Simulation summary

r2SCAN+rVV10 gives AgHg2RhF8 [P2/m] an electron DOS mass m_de of 0.59 m_0, an effective DOS N_c (T = 300 K) of 1.1e+19 per cm³, a gap to the next-higher conduction band of 1.71 eV, a m_h of 3.6 m_0, a valence-band density-of-states effective mass of 4.9 m_0 and a N_v at 300 K of 2.7e+20 per cm³.
r2SCAN+SOC predicts that YAlSi [Cmcm] (remark: The undoped crystal's own electrons and holes change the coefficient by 10 μV/K or more up to 10²¹ per cm³ at 300 K, up to 10²¹ at 600 K and up to 10²¹ at 900 K, and the second set's often at heavier doping and lower temperature too. Those values hang on the overlap, and on giving electrons and holes the same relaxation time. r2SCAN can close a real gap) has a thermoelectric power of the undoped crystal parallel to the a axis at 300 K of 8 uV/K, a thermoelectric power of the undoped crystal parallel to the a axis at 600 K of 14 uV/K, a thermoelectric power of the undoped crystal parallel to the a axis at 900 K of 18 uV/K, an undoped thermopower at 300 K with ∇T along b of 3 uV/K, an undoped thermopower at 600 K with ∇T along b of 5 uV/K and an undoped thermopower at 900 K with ∇T along b of 7 uV/K.
In the lab, Na2In2GeSe6 (Cc) shows a band gap of 2.47 eV (powder, UV-vis-NIR diffuse reflectance). LAK predicts that Na2In2GeSe6 [Cc] (structure relaxed with r2SCAN+rVV10) has a calculated band gap of 2.1 eV.
a dielectric-dependent hybrid+SOC predicts that a Bi0.5Y0.5InO3/LaScO3 heterostructure, (001) orientation, at the in-plane lattice constant of LaScO3 has a valence band offset ΔE_v (positive if lower in the second layer) of 0.668 eV, a calculated energy gap of the first layer of 4.182 eV and a calculated energy gap of the second layer of 6.168 eV.
HSE06 predicts that PbCdF4 [P4/mmm] has a calculated band gap of 4.6 eV.
r2SCAN gives BaZn(SeO4)2 [R-3] (at 600 K) a phonon frequency below which 50% of the heat is carried of 49 cm⁻¹ and a phonon frequency below which 90% of the heat is carried of 165 cm⁻¹.
the RPA on formation and cohesion (on r2SCAN's orbitals) predicts that Zr4PtSi4 [Amm2] has an E_coh (RPA) of 6.24 eV per atom.
PET-OMAD-S (machine-learned potential) gives CaLaCuAsP [Cm] (remark: without LO-TO splitting) a highest-frequency Γ mode without LO–TO splitting of 277 cm⁻¹.
WC gives L10 TiGa a calculated band gap of 0.0 eV.
r2SCAN+SOC predicts that KAg2Hg2F7 [Imm2] has a SOC-induced valence-band spin splitting of 190 meV and a SOC-induced conduction-band spin splitting of 0.00 meV.
r2SCAN predicts that K2Sn2O3 [I213] has a mean net atomic charge of K from Bader analysis of 0.82 e, a mean net atomic charge of Sn from Bader analysis of 1.25 e and a mean net atomic charge of O from Bader analysis of -1.38 e.
r2SCAN gives WFe3Ir4 [C2/m] a 5d-projected local density of states at the Fermi level per eV per tungsten atom of 0.64, a 3d-projected local density of states at the Fermi level per eV per iron atom of 0.59 and a 5d-projected local density of states at the Fermi level per eV per iridium atom of 0.49.